Values from experiment

compound & method & conventional cell volume \\
\hline
TbRh2Ge2 (CeAl2Ga2 type, I4/mmm, 10 atoms per cell) & experiment & 174.3 Å³, or 17.43 Å³ per atom \\
NiSSb (NiSSb type, P213, 12 atoms per cell) & experiment & 203.3 Å³, or 16.94 Å³ per atom \\
GdCd2 (P6/mmm, Z = 1, powder X-ray diffraction) & experiment & 73.26 Å³, or 24.42 Å³ per atom \\
AlCl3 (C2/m, Z = 4, diffraction) & experiment & 353.4 Å³, or 22.09 Å³ per atom \\
NiZn (β, CsCl type, Pm-3m, 2 atoms per cell, high-temperature phase) & experiment & 24.74 Å³, or 12.37 Å³ per atom \\
Na2O2 (hexagonal, P-62m, 12 atoms per cell) & experiment & 149.8 Å³, or 12.48 Å³ per atom \\
Pt2Sn3 (D5_b (Pt2Sn3 type), P63/mmc, Z = 2) & experiment & 211.4 Å³, or 21.14 Å³ per atom \\
K2PdCl6 (K2PtCl6 type, Fm-3m, 36 atoms per cell) & experiment & 924 Å³, or 25.67 Å³ per atom \\
BaNaSbS3 (P21/c, 24 atoms per cell, 296 K, diffraction) & experiment & 646.9 Å³, or 26.95 Å³ per atom \\
Gd6Ta4Al43 (P63/mcm, 106 atoms per cell, 293 K, diffraction) & experiment & 1910 Å³, or 18.02 Å³ per atom \\
Fe3Al2Si3O12 (almandine (garnet), Ia-3d, 160 atoms per cell) & experiment & 1509 Å³, or 9.43 Å³ per atom \\
Ca2Al2SiO7 (gehlenite, P-421m, Z = 2) & experiment & 298.5 Å³, or 12.44 Å³ per atom \\